orthorhombic ZnSnN2 in Pna21 | HSEsol | calculated band gap E_g: 1.43 eV
TaRuCoAl in Pmmm | HSEsol | calculated band gap E_g: 0.00 eV
HfTiAs2 in P-3m1 | r2SCAN | DOS at the Fermi level: 0.64 per eV per atom
K₃ThU₂O₉ in P3m1 | HSE06 | calculated band gap E_g: 2.81 eV
PaBr₅ in P2₁/c | r²SCAN+rVV10 | E above hull: 0.0 meV/atom | cohesive energy (E_coh): 3.94 eV per atom | volumetric mass density: 4.96 g/cm³ | ΔE_f with SOC: -1.575 eV per atom [measured: formation enthalpy -864.9 kJ/mol (298 K, solution calorimetry)]
P6/mmm YSi2(10-10) on I-4 Cu2ZnSnSe4(100) | r²SCAN+rVV10 with HSE06 band edges (remark: this method failed a lab check: a barrier's change between two metals on one substrate) | electron injection barrier: 0.14 eV | hole injection barrier: 0.62 eV
Hf₂Cu₂Ga in P4/mbm | r2SCAN | imaginary part of the interband dielectric function at 3 eV: 11 | imaginary part of the interband dielectric function at 5 eV: 10
BaAuZnIn in R3m | PBEsol (remark: without LO-TO splitting) | highest phonon wavenumber at q = 0 (without LO–TO splitting): 166 cm-1
P4₂/mnm MoO₂(101)/Pbcm CaNb₂O₄(010) stack | r²SCAN+rVV10 with HSE06 band edges (remark: this method failed a lab check: a barrier's change between two metals on one substrate) | electron injection barrier: 2.04 eV | hole injection barrier: 0.0533 eV
Fe₃MnB₂ in Fmm2 | r2SCAN | lowest optical phonon frequency at Γ (imaginary shown as negative): -111.6 cm-1
Hf₂ZrNiSi₄ in Pmm2 | PET-OMat-S (machine-learned potential) | enthalpy of formation: -0.49 eV per atom
RbInO2 in R-3m | TASK (remark: doubtful) | harmonic mean of the directional hole effective masses: 1.512 m_e
ErNiGe2 in Immm | r2SCAN | C_abs/V of a small sphere in water (400–700 nm): 14 μm²/μm³ | C_abs/V of a small sphere in water (700–1350 nm): 5.7 μm²/μm³
EuCd₂P₂ in P3̄m1 | HSEsol | spin moment per Eu atom: 6.89 μ_B
Ba₂Lu₂O₅ in Ima2, at T = 600 K | r2SCAN | a-axis lattice thermal conductivity: 1.5 W/(m K) | lattice thermal conductivity along [010]: 1.5 W/(m K) | lattice thermal conductivity along the c axis: 1.5 W/(m K)
Ba₂GaTaO₆ in Fm3̄m | LDA | mean atomic volume: 12.7 Å3/atom